Computed values

| formula | symmetry | case | method | result | experiment |
|---|---|---|---|---|---|
| TlLuO2 | R-3m, No. 166 | - | r2SCAN meta-GGA | mass per unit volume 10.59 g/cm^3; signed distance to the hull of all other phases (positive above) 104 meV atom⁻¹; cohesive energy 5.58 eV per atom | - |
| Ag | Fm-3m | -3% biaxial strain in the (001) plane | SCC-DFTB (tight binding) | volume per atom 19.1 Å^3/atom | unstrained Ag (Fm-3m): volume 16.87 Å³/atom (diffraction) |
| AuAg2Pd | P-6m2, No. 187 | - | PET-OMat-S (machine-learned potential) | elastic tensor component C44 25.58 GPa; Poisson's ratio νH in the Hill approximation 0.376; polycrystalline longitudinal sound velocity 3.541 km/s; speed of sound (shear waves, polycrystal) 1.579 km/s; Debye temperature ΘD from the average sound velocity 205.7 K | - |
| B6O | R-3m | - | r²SCAN, quasi-harmonic to first order | r2SCAN-calculated average linear thermal expansivity at T = 300 K 2.6 ppm/K; mean linear CTE (300–1000 K, r2SCAN) 5.3 ppm/K; r2SCAN Grüneisen parameter γ at 300 K 0.76; thermal pressure coefficient αK_T at 300 K calculated with r²SCAN 1.75 MPa/K | - |
| GeS2 | P4_2/nmc, No. 137 | - | rev-vdW-DF2 | E_exf 18.7 meV/Å² | - |
| NaSbP2S6 | Pc, No. 7 | - | r2SCAN meta-GGA | magnetization M 0.00 μB/atom | - |
| ordered Bi2S1.5Se1.5 | C2/m, No. 12 | ultrathin sheet, 2 layers | PBE+D3(BJ) | cleavage energy 0.38 J m-2 | - |
| thiospinel MnSc2S4 | - | - | DFT (PBE) | computed direct gap Eg^dir 1.10 eV | - |
| rutile MgF2 | - | at 2 GPa | DFT (PBE) | electron effective mass 0.52 mₑ | - |
| GaAl2Sb2As | I-4m2 | - | DFT (PBEsol) | elastic tensor component C13 43.39 GPa; elastic tensor component C33 85.88 GPa; elastic tensor component C44 41.01 GPa; Poisson's ratio νH in the Hill approximation 0.266; empirically predicted hardness HV 4.905 GPa; polycrystalline longitudinal sound velocity 4.724 km/s | - |
| HfSiTe | P4/nmm, No. 129 | - | DFT (PBEsol) | wavenumber of the lowest-lying optical phonon at the Brillouin zone centre (negative if imaginary) 68.49 cm-1 | - |
| CuAuBr4 | P4_2/m, No. 84 | - | r²SCAN+rVV10 | volume per atom 29.1 Å^3/atom | - |
| Bi2CdS4 | C2/m | - | r2SCAN meta-GGA | high-frequency relative permittivity 9.58; frequency of the lowest-lying optical mode 8 cm-1; highest zone-centre vibrational frequency including the LO shift 300 cm-1 | - |
| Ba2AgFeO4 | P4/mmm, No. 123 | - | r2SCAN meta-GGA | computed energy gap 1.28 eV | - |
| BaPd | Cmcm, No. 63 | - | PBEsol with the coupling to phonons | linear specific heat coefficient 0.92 mJ/(mol K²) | - |
| W3MoGeSi7 | Cm, No. 8 | - | PET-MAD-S 1.6 (machine-learned potential) | wavenumber of the lowest-lying optical phonon at the Brillouin zone centre (negative if imaginary) 106.6 cm-1 | - |